Task: estimate the DFT-r2SCAN result for O₄SrZn₃ (Cm).
Answer: atomic volume 13.6 Å^3/atom

Task: estimate the DFT-r2SCAN result for La₅Sn₃Sr (P6₃/mcm).
Answer: atomic volume 32.9 Å^3/atom

Q: What does DFT-r2SCAN give for MnCu3 (P63/mmc)?
A: The atomic volume is 12.3 Å^3/atom.

Task: estimate the DFT-r2SCAN result for Co₂CuGe₃ (P6₃cm).
Answer: atomic volume 13.7 Å^3/atom

Q: What does r2SCAN+D4 give for Ge₈SSe₇ (P1̄)?
A: The atomic volume is 23.6 Å^3/atom.

Q: What does r2SCAN0 give for NaSrP₃O₉·3H₂O (P1̄)?
A: The atomic volume is 11.0 Å^3/atom.

Q: What does HSEsol give for SeCl4 (C2/c)?
A: The atomic volume is 30.8 Å^3/atom.
In the lab, it shows a volume of 27.18 Å³/atom (diffraction).

Task: estimate the r2SCAN+D3(BJ)-ATM result for C₉H₇N₅ (P1̄) (at 3 gigapascals).
Answer: atomic volume 8.7 Å^3/atom
As measured, C9H7N5 (P-1) at ambient pressure has a volume of 10.68 Å³/atom (293 K, diffraction).

Q: What does SevenNet-0 (machine-learned potential) give for Ti (Fddd) (remark: doubtful: it relaxed to a cell whose proportions differ from the given one's by over 8%)?
A: The atomic volume is 17.4 Å^3/atom.
When Ti (P63/mmc) is measured, the volume is 17.66 Å³/atom (diffraction).

Q: What does DFT-r2SCAN give for CuLa₂Pd (Amm2)?
A: The atomic volume is 25.5 Å^3/atom.

Task: estimate the DFT-HSE06 result for O₆Pb₂SnTi (Pmm2).
Answer: atomic volume 13.2 Å^3/atom

Q: What does MACE-MPA-0 (machine-learned potential) give for CTi₆Zn₂ (P6̄2m)?
A: The atomic volume is 14.7 Å^3/atom.